First-principles data

## K2 O1, 2D sheet
WC results
electron affinity: 1.01 eV

## As1 Bi2 Ca6 P1 in P2_1/c, lithium substitutional on calcium, 4e Wyckoff site, (x, y, z) = (0.14, 0.04, 0.25)
HSE06 results
remark: further charges may be stable
transition level above valence band (0/-1): 0.14 eV
transition level below conduction band (0/-1): 1.23 eV

## Ba4 Mn1 O12 Sb3 in Im-3m
r2SCAN+U results
remark: without LO-TO splitting
top optical phonon: 616 cm⁻¹

## As1 Bi3 Te3 in P2_1/m
HSE06 + spin-orbit coupling results
undoped carriers of each sign (300 K): 3.2e+19 per cm³
undoped carriers of each sign (600 K): 8.9e+19 per cm³
undoped carriers of each sign (900 K): 1.8e+20 per cm³

## Au8 Nb1 in I4/mmm
r2SCAN results
field gradient Vzz (Nb): -3.64 ×10²¹ V/m²
field gradient's asymmetry (Nb): 0.05
quadrupole coupling size (Nb): 28.2 MHz
highest NQR line (Nb): 4.70 MHz

## Nb1 O6 Sn1 Ta1 in Cm
HSE06 results
density: 6.039 g/cm³
lattice constant a: 9.953 Å
lattice constant b: 3.839 Å
lattice constant c: 7.671 Å
β of the conventional cell: 113.6 °
mean distance from Ta to its 6 nearest neighbours: 1.998 Å

## As2 Sr4 Te1 in Fd-3m, 300 K
r2SCAN+rVV10 results
frequency below which heat is carried (50%): 30 cm-1
frequency below which heat is carried (90%): 88 cm-1

## Mn2 Sb2 Sr1 in P-3m1, neutral antimony vacancy, Sb-rich growth conditions
r2SCAN+rVV10 results
defect formation energy: 3.74 eV

## Mn1 Pd2 in Pnma
r2SCAN results
volume: 14.9 Å³ per atom

## Cd1 Mg1 Te4 Zn2 in P-4m2
HSE06 results
calculated smallest direct gap: 2.096 eV

## SnO2(110) covered by NbIr3(110)
r2SCAN+rVV10 results
shortest distance across: 2.08 Å
interface dipole: -1.62 eV

## K3VO4 in I-42m
HSE06 results
calculated least direct gap: 5.26 eV
calculated band gap with spin-orbit coupling: 5.19 eV

## Se4 Ta3 in P6_3/m
r2SCAN results
volume: 21.7 Å³ per atom

## Li4RaSb2 in R-3m, +0.5% biaxial strain in the (0001) plane
HSEsol results
calculated band gap: 1.00 eV

## Hf3 Mg1 in Pm-3m
r2SCAN results
remark: with spin-orbit coupling
energy above competing phases: 111 meV/atom

## C16H13ClO2S in P-1, small electron polaron
r2SCAN+rVV10 results
remark: the carrier may be free
trapping energy: 0.09 eV
level below conduction band: 0.24 eV
distortion energy: 0.15 eV

## Hf1 O1 S1 in P2_13, antisite sulfur on the oxygen sublattice
r2SCAN with HSE06 band edges results
remark: further charges may be stable
unpaired electrons (charge +4): 0.00
unpaired electrons (charge +2): 0.00
unpaired electrons (charge +1): 1
unpaired electrons (charge 0): 0.00

## MgAg2Al2 in C2/m, at 1.5 GPa
LDA results
volume: 16.4 Å³ per atom

## Mo1 S8 W3 in P-6m2
GW (G₀W₀@r2SCAN) results
calculated band gap: 1.41 eV
experiment: Mo0.25W0.75S2 (alloy, P63/mmc): optical gap = 1.9 eV (1 layer, reflectance contrast at room temperature)

## NiAgIr6 in P4/mmm
r2SCAN-L results
net moment: 0.44 μB per atom

## Al3 Co4 Ti1 in I4/mmm
r2SCAN results
plasma frequency: 3.90 eV
rms Fermi velocity: 5.21 ×10⁵ m/s
resistivity times mean free path: 17.3 ×10⁻¹⁶ Ω m²
lowest plasma frequency: 0.77 eV
highest plasma frequency: 4.74 eV
resistivity times mean free path along best axis: 11.7 ×10⁻¹⁶ Ω m²

## chalcopyrite AgInS2 in I-42d
Boltzmann equation in r2SCAN results
share of the lattice thermal conductivity that is tunnelling between modes at 300 K by the Boltzmann equation in r2SCAN: 10.72 %
ratio of the best direction's lattice thermal conductivity to the worst's at 300 K by the Boltzmann equation in r2SCAN: 1.05
lattice thermal conductivity in its worst direction at 300 K by the Boltzmann equation in r2SCAN: 0.95 W/(m K)
mean width of the phonons, as a share of their frequency, at 300 K by the Boltzmann equation in r2SCAN: 3.08 %
mean lattice thermal conductivity at 300 K by the Boltzmann equation in r2SCAN: 0.96 W/(m K)

## Lu2 O6 W1 in P2_12_12_1, native lutetium interstitial
r2SCAN with HSE06 band edges results
remark: further charges may be stable
zero phonon line (hole capture at charge +2): 3.69 eV
relaxation energy (hole capture at charge +2): 0.75 eV
mean phonon energy (hole capture at charge +2): 77 meV
emission peak if radiative (hole capture at charge +2): 2.93 eV

## C2 O4 Sn1 in C2/c
r2SCAN+rVV10 results
electrons per atom (filled shells, Sn 5s): 1.8
band centre from the valence band top (filled shells, Sn 5s): -3.51 eV
electrons per atom (filled shells, Sn 5p): 1.1
band centre from the valence band top (filled shells, Sn 5p): -3.65 eV
electrons per atom (filled shells, C 2p): 1.9
band centre from the valence band top (filled shells, C 2p): -7.35 eV

## Zr3Ni in I-42m
r2SCAN results
remark: the magnetic order is undecided
largest atomic moment: 0.06 μB
magnetisation: 0.02 T
size of the spin polarisation at Fermi level: 5 %
lead of parallel spins over the best other order: 1 meV per magnetic atom

## Ca1 Hf2 N4 Sc1 in Imma
r2SCAN results
interband ε2 (0.5 eV): 0.99
interband ε2 (0.75 eV): 0.29
interband ε2 (1 eV): 0.16
interband ε2 (1.25 eV): 1.7
interband ε2 (1.5 eV): 0.80
interband ε2 (2 eV): 0.25

## 1L-α-In2Se3 (octahedral In down)/Ti(0001)
r2SCAN+rVV10 with HSE06 band edges results
remark: the sheet didn't stay whole; this method failed a lab check: a barrier's change between two contacts, against spectra
electron barrier: 0.597 eV
hole barrier: 0.941 eV

## O12 Ru2 Sc1 Sr6 in C2/m
r2SCAN results
electrons per atom (filled shells, Sc 3d): 1.3
band centre from the Fermi level (filled shells, Sc 3d): -4.13 eV
electrons per atom (filled shells, Ru 4d): 5.7
band centre from the Fermi level (filled shells, Ru 4d): -4.83 eV
electrons per atom (filled shells, O 2p): 5.1
band centre from the Fermi level (filled shells, O 2p): -3.70 eV

## Hf2 Si2 Zn1 in C2/m
r2SCAN results
mean interband ε2 from 800 to 2500 nm: 39

## Ag3 Pt7 in Amm2
r2SCAN results
mean interband ε2 from 800 to 2500 nm: 71

## Ag1 Ga1 Se4 Zn2 in I-42m
r2SCAN results
gap slope with pressure: 61.7 meV/GPa
calculated gap slope with log volume: -3.82 eV
calculated least direct gap slope with log volume: -3.82 eV
hydrostatic bulk modulus: 62.0 GPa

## Zr2AgCu in P4/mmm
PBEsol results
lowest optical phonon at the zone centre (negative if imaginary): 101.5 cm⁻¹